DFT-r2SCAN gives AgMnSeF₂ (P4/mmm, tetragonal) an enthalpy of formation of -1.69 eV/atom.
SevenNet-l3i5 (machine-learned potential) gives CaCu₂O₃ (Pmmn, orthorhombic) an enthalpy of formation of -1.37 eV/atom.
DFT-r2SCAN gives Ti₂Ga/BeTe(001) an interfacial energy γ of 0.84 J/m^2.
PBE0 gives a vacancy–F defect pair (Va_N–F_O) in sinoite (Si₂N₂O) (remark: F_O–v_N(+4) may not be converged; F_O–v_N can rearrange into a lower defect; at or just beyond a band edge in HSE06) a (2+/4+) thermodynamic transition level above the valence band edge of 0.36 eV and a (2+/4+) thermodynamic transition level below the conduction band edge of 7.00 eV.
DFT-r2SCAN gives LaYRh₄Si₄ (P4/mmm, tetragonal) a hyperbolic window width of 0.00 eV and a mean imaginary part of the interband dielectric function from 800 to 2500 nm of 33.
DFT-r2SCAN predicts that Co₈NiSi₄B₂ (I-42m, tetragonal) has an average partial charge on cobalt by Bader partitioning of -0.11 e, an average partial charge on nickel by Bader partitioning of -0.46 e, an average partial charge on silicon by Bader partitioning of 0.49 e and an average partial charge on boron by Bader partitioning of -0.29 e.
DFT-r2SCAN gives the Sr₂PdO₃ (001) surface (Immm, orthorhombic) (outermost layer O, subsurface Sr, from the bulk band edges) a valence band maximum below the vacuum level of 2.93 eV.
DFT-r2SCAN gives V₃W₅Cu₂ (Pbcm, orthorhombic) (remark: the magnetic order is undecided) a maximum on-site magnetic moment of 0.91 Bohr magnetons, a magnetisation μ_0M of 0.00 T, a Fermi-level spin polarization magnitude of 0.00 % and an energy of the lowest non-ferromagnetic order relative to the ferromagnetic state of -1 meV per magnetic atom.
r2SCAN+rVV10 gives C₂₄H₂₆N₄Ni₂O₁₆ (P-1, triclinic) a second-order elastic constant C45 of -5.5 GPa, a second-order elastic constant C46 of 3.6 GPa and a second-order elastic constant C56 of -5.9 GPa.
PBEsol+DMFT predicts that 1T-VS₂ has a largest lasting magnetic moment of any d shell in the paramagnetic regime of 0.456 Bohr magnetons and a max. d-shell μ_inst of 1.837 Bohr magnetons.
DFT-r2SCAN predicts that CaIrInSn (Cmc2₁, orthorhombic) has a Sn 5s orbital occupancy per atom of 1.4, an occupied Sn 5s band centre relative to E_F of -7.71 eV, a Sn 5p orbital occupancy per atom of 2.9 and an occupied Sn 5p band centre relative to E_F of -3.20 eV.
DFT-r2SCAN gives Pt₃AuSi₆ (R-3m, rhombohedral) an enthalpy of formation of -0.38 eV/atom.
DFT-r2SCAN gives Ti₂MnGa₂ (P4/mbm, tetragonal) a mean imaginary part of the interband dielectric function from 800 to 2500 nm of 29.
DFT-r2SCAN gives AgSnGeO₅ (C2/c, monoclinic) a zz component of the Ag electric-field-gradient tensor in its principal axis system of -7.47 ×10²¹ V/m², a η of the EFG at Ag of 0.36, a zz component of the Sn electric-field-gradient tensor in its principal axis system of 5.36 ×10²¹ V/m², a η of the EFG at Sn of 0.66, a zz component of the Ge electric-field-gradient tensor in its principal axis system of 4.64 ×10²¹ V/m² and a η of the EFG at Ge of 0.03.
r2SCAN+U+rVV10 predicts that Tl₃CrBr₆ (P2₁/c, monoclinic) has a magnetic moment per atom of 0.30 μB per atom.
r2SCAN+rVV10 predicts that TiRu₂P₃ (Pnma, orthorhombic) (NM calculation) has a D_calc of 6.67 g/cc, a cohesive energy of 5.59 eV/atom and a total DOS at the Fermi energy of 0.332 per eV per atom.
r2SCAN with HSE06 band edges predicts that S vacancy in SrMg2S3 (P-3m1) (site 1b at 0 0 0.5, in the growth that favours it most) (remark: further charges may be stable) has a defect formation energy at mid-gap of -0.21 eV.
PBE0@PBE predicts that CuAu-ordered In₀.₅Ga₀.₅P (P-4m2, tetragonal) (-1.2% biaxial strain parallel to (001)) has a calculated direct gap E_g,dir of 2.490 eV. Experimentally, unstrained In0.5Ga0.5P (alloy, F-43m) has a band gap of 1.9 eV (295 K).
r2SCAN+rVV10 predicts that Ta₂NbSe₄S₂ (P3m1, trigonal) has an unsigned on-site spin magnetic moment (Ta, w/ SOC) of 0.35 Bohr magnetons, an unsigned on-site spin magnetic moment (Nb, w/ SOC) of 0.42 Bohr magnetons and a total m_s (with SOC) of 2.15 μB per formula unit.
GW (G0W0@r2SCAN) predicts that KMgP (P4/nmm, tetragonal) has a calculated min. direct gap of 2.97 eV, a quasiparticle weight at the valence band maximum of 0.76 and a quasi-particle pole strength at the conduction band bottom of 0.80.
DFT-HSE06 predicts that Ti5P2Te4 (R-3m) has a calculated band gap of 0.00 eV.
DFT-r2SCAN predicts that Sr₂Pd (Pnma, orthorhombic) has an absorption cross section per unit volume of a small sphere in water from 400 to 700 nm of 34 μm²/μm³ and an absorption cross section per unit volume of a small sphere in water from 700 to 1350 nm of 6.0 μm²/μm³.
DFT-r2SCAN predicts that the ordered Mg₀.₂₅Cd₀.₂₅Zn₀.₅As (100) surface (P2₁, monoclinic) has an E_surf of 0.58 J/m^2.
r2SCAN+U predicts that CuHg(SeO₃)₂ (P2₁/c, monoclinic) has a calculated min. direct gap of 2.34 eV.
DFT (LDA) gives Ta2VCN2 (Cm) a N(E) within ~0.2 eV of E_F of 0.537 states/eV per atom.
r2SCAN+rVV10 predicts that Li₃NbSe₄ (Pna2₁, orthorhombic) has a D_calc of 3.65 g/cc and an energy above the convex hull of competing phases of 55 meV/atom.
r2SCAN+rVV10 predicts that C₁₃H₁₈N₆O (P-1, triclinic) has a valence-band separation E_v1 − E_v2 of 0.19 eV.
DFT-r2SCAN gives Ag₂AuGe (F-43m, cubic) a reflectivity for light of wavelength 450 nm of 61 %, a reflectivity for light of wavelength 550 nm of 64 %, a reflectivity for light of wavelength 633 nm of 65 % and a reflectivity for light of wavelength 650 nm of 66 %.
r2SCAN+U gives SrCo₂F₆ (P-31m, trigonal) a density of states effective mass for electrons of 26 m0, an effective density of states in the conduction band at 300 K of 3.4e+21 per cm³, a separation between the lowest conduction band and the next one of the same spin of 0.00 eV, an energy offset to the CBM of the other spin channel of 0.37 eV, an effective mass (holes) of 20 m0 and a m*_DOS,h of 15 m0.
DFT (LDA) gives Y₂Ga₂Sn₂N (I4/mmm, tetragonal) (remark: doubtful: it includes the strain energy of another functional's geometry) an enthalpy of formation of -0.66 eV/atom.
DFT-r2SCAN gives Ti2VZnN (P4/mmm) a mean atomic volume of 13.2 Å³/atom.
DFT-r2SCAN predicts that Y2Co3P4 (P-4m2) has a plasma energy ħω_p of 3.21 eV, a v_F,rms of 4.02 ×10⁵ m/s, an interconnect figure of merit ρλ of 19.9 ×10⁻¹⁶ Ω m², a lowest Drude plasma frequency of 3.07 eV, a max. plasma freq. of 3.28 eV and a ρλ along the most favorable axis of 19.0 ×10⁻¹⁶ Ω m².